Computed values

[r²SCAN] ScMg2Ga3 [No. 123]: energy of formation = -0.28 eV/atom
[r²SCAN] Ti8ZnBi2 [No. 12]: elastic constant (C44) = 80.0 GPa, elastic constant (C55) = 50.9 GPa, elastic constant (C66) = 76.0 GPa, elastic constant (C15) = -4.6 GPa, elastic constant (C25) = 8.5 GPa, elastic constant (C35) = 5.8 GPa
[r²SCAN] HfNiRhZn [I-4m2]: states at the Fermi level per eV per atom of its element (Hf 5d) = 0.49, states at the Fermi level per eV per atom of its element (Ni 3d) = 0.22, states at the Fermi level per eV per atom of its element (Rh 4d) = 0.19, states at the Fermi level per eV per atom of its element (Zn 3d) = 0.010
[r2SCAN+rVV10] film of NiAl(110) on BaSiO3(001) (remark: this method failed a lab check: work of separation): work of separation = 0.782 J/m²
[r2SCAN+rVV10] film of TmMg(111) on FeSn(0001): work of separation = 3.48 J/m², shortest distance across = 2.94 Å, contact potential = -1.81 eV
[r²SCAN] Au3In2Ga [No. 63]: mean Bader charge (Au) = -0.71 e, mean Bader charge (In) = 0.74 e, mean Bader charge (Ga) = 0.64 e
[r²SCAN] CsRb6KO [No. 1]: nearest neighbours (Rb–O) = 2.77 Å, nearest neighbours (Rb–K) = 4.86 Å, nearest neighbours (Cs–Rb) = 4.91 Å
[r2SCAN+U] SrFe4Cm3O12 [No. 6]: nearest neighbours (Fe–O) = 1.96 Å, nearest neighbours (Cm–O) = 2.36 Å, nearest neighbours (Sr–O) = 2.45 Å
[r2SCAN+rVV10] ZnMnGa4Se8 [No. 81], temperature: 600 K: median free path (heat carriers) = 48 nm, median speed (heat carriers) = 2.1 km/s, median lifetime (heat carriers) = 20 ps
[HSE] bixbyite yttrium oxide, Na substituting for Y (NaY), Wyckoff site 8a, x = 0, y = 0, z = 0: transition level above valence band (+1/0) = 0.95 eV, transition level below conduction band (+1/0) = 4.71 eV, transition level above valence band (0/-1) = 0.96 eV, transition level below conduction band (0/-1) = 4.69 eV, transition level above valence band (-1/-2) = 1.12 eV, transition level below conduction band (-1/-2) = 4.53 eV
[vdW-DF3-opt2] monoclinic tungsten trioxide [No. 14]: lattice constant a = 7.457 Å, lattice constant b = 7.407 Å, lattice constant c = 10.524 Å, cell angle β = 133.68 degrees; vs experiment: a = 7.297, b = 7.528, c = 7.68 Å (monoclinic, powder, P21/n setting, XRD Rietveld refinement, on the paper's own axes)
[r²SCAN] Ba2Zn2As2O [No. 194]: mean Bader charge (Ba) = 1.39 e, mean Bader charge (Zn) = 0.59 e, mean Bader charge (As) = -1.29 e, mean Bader charge (O) = -1.36 e
[r²SCAN] TiVNi6 [No. 187]: states at the Fermi level per eV per atom of its element (Ti 3d) = 0.27, states at the Fermi level per eV per atom of its element (V 3d) = 0.98, states at the Fermi level per eV per atom of its element (Ni 3d) = 0.34
[r2SCANh] RbAg3Br6 [P1], neutral Br vacancy (site 1 of 6), 30-atom cell (remark: doubtful): net spin moment of the cell = 0.500 μB, largest spin moment on one atom = 0.131 μB
[r2SCAN+rVV10] film of Sb2Te(0001) on rhombohedral Al2O3(0001) (remark: this method failed a lab check: work of separation): work of separation = 0.44 J/m²
[r2SCAN+rVV10] RbBaPS4 [No. 62]: volume = 27.5 Å³/atom